| crystal | space group | system | functional | theoretical band gap [eV] | measured |
|---|---|---|---|---|---|
| monoclinic LiPbI3 | P21/m | - | r2SCAN+rVV10 | 2.96 | - |
| trigonal Ba3Bi2MgO9 | P-3m1 | - | DFT-HSE06 | 0.70 | - |
| triclinic SnTeS4 | P1 | - | evGW0@r2SCAN | 1.91 | - |
| monoclinic BiCu4O3 | P2/c | no spin | r2SCAN+rVV10 | 0.51 | - |
| CaNbO4 | P-1 | - | HSE06 with spin-orbit coupling | 4.71 | - |
| tetragonal ZnGa2GeN4 | I-42m | - | DFT-r2SCAN | 2.06 | ZnGa2GeN4 (alloy, P63mc): band gap = 3.02 eV |
| tetragonal TaVP2O10 | P4mm | - | DD-RSH-CAM | 4.48 | - |
| monoclinic FeRuP4 | P2/m | - | DFT-HSE06 | 1.13 | - |